Computed values

Task: estimate the r2SCAN meta-GGA result for intermetallic TiTaFe$_{2}$ (Fm-3m).
Answer: cell volume per atom 14 Å3/atom

Task: estimate the MACE-MPA-0 (machine-learned potential) result for Ba$_{3}$InO (barium indium oxide) (Pm-3m).
Answer: cell volume per atom 34 Å3/atom

Q: What does r2SCAN meta-GGA give for intermetallic CrPt$_{9}$Ag$_{2}$ (P4/mmm) (remark: doubtful)?
A: The cell volume per atom is 15 Å3/atom.

Task: estimate the r²SCAN+rVV10 result for ordered SbTe$_{0.5}$S$_{2.5}$ (Cmcm).
Answer: cell volume per atom 30 Å3/atom

Task: estimate the r2SCAN meta-GGA result for Fe$_{4}$Co$_{8}$GaGe$_{3}$ (iron cobalt gallium germanide) (R-3m).
Answer: cell volume per atom 12 Å3/atom

Task: estimate the N12 result for SrRhIrGe$_{2}$ (strontium rhodium iridium germanide) (I-4m2) ((110) plane strained biaxially by +0.5%).
Answer: cell volume per atom 19 Å3/atom

Task: estimate the r2SCAN meta-GGA result for intermetallic Sr$_{2}$Pd$_{3}$In$_{6}$ (P-62m).
Answer: cell volume per atom 25 Å3/atom

Task: estimate the r²SCAN+rVV10 result for La$_{2}$PS (R-3m).
Answer: cell volume per atom 26 Å3/atom

Task: estimate the r2SCAN meta-GGA result for intermetallic YCu$_{2}$Al$_{3}$ (P6/mmm).
Answer: cell volume per atom 16 Å3/atom

Task: estimate the r²SCAN+SOC result for ordered Ga$_{0.4}$Al$_{0.6}$P$_{0.4}$Sb$_{0.6}$ (R3m) (at 3 gigapascals).
Answer: cell volume per atom 24 Å3/atom

Task: estimate the r²SCAN+rVV10 result for BeCl2·4H2O (P21/c).
Answer: cell volume per atom 11 Å3/atom

Q: What does DFT (PBEsol) give for Li$_{2}$Ba$_{2}$BiSb (lithium barium bismuth antimonide) (Imma) ((001) plane strained biaxially by +1%)?
A: The cell volume per atom is 31 Å3/atom.

Q: What does rVV10 give for Sn3Te4 (R-3m)?
A: The cell volume per atom is 34 Å3/atom.

Q: What does DFT (PBEsol) give for ScZrN (scandium zirconium nitride) (P-6m2)?
A: The cell volume per atom is 15 Å3/atom.

Task: estimate the DFT-LDA result for SiTe2 (I-42d) (+1.6% uniaxial strain along [001]) (remark: doubtful: it relaxed to a cell whose proportions differ from the given one's by over 8%).
Answer: cell volume per atom 30 Å3/atom

Q: What does r2SCAN meta-GGA give for TiIr2Zn (Fm-3m)?
A: The cell volume per atom is 14 Å3/atom.

Task: estimate the DFT (PBEsol) result for intermetallic Y$_{5}$In (P4/mmm).
Answer: cell volume per atom 29 Å3/atom

As measured, BaCu2Se2 (Pnma) has a volume of 21.78 Å³/atom (diffraction).
Task: estimate the HISS+SOC result for BaCu$_{2}$Se$_{2}$ (barium copper selenide) (P-3m1).
Answer: cell volume per atom 23 Å3/atom

Task: estimate the HSE06 hybrid DFT result for ordered Cd$_{0.8}$Zn$_{0.2}$S$_{0.2}$Te$_{0.8}$ (R3m).
Answer: cell volume per atom 32 Å3/atom

Q: What does HISS give for Gd4BiSbO4 (P4/mmm)?
A: The cell volume per atom is 21 Å3/atom.

Task: estimate the r²SCAN+D3(BJ) result for RbKLi2Se2 (P4mm) (+1.5% biaxial strain in the (110) plane).
Answer: cell volume per atom 25 Å3/atom

Q: What does MACE-MPA-0 (machine-learned potential) give for VCrPt2 (P4/mmm) (4 + 4 superlattice)?
A: The cell volume per atom is 14 Å3/atom.

Task: estimate the r2SCAN meta-GGA result for Rb$_{4}$AuO$_{4}$ (rubidium gold oxide) (I4/m).
Answer: cell volume per atom 21 Å3/atom

Q: What does r2SCAN meta-GGA give for AgCu$_{2}$SbTe$_{4}$ (I-42m)?
A: The cell volume per atom is 30 Å3/atom.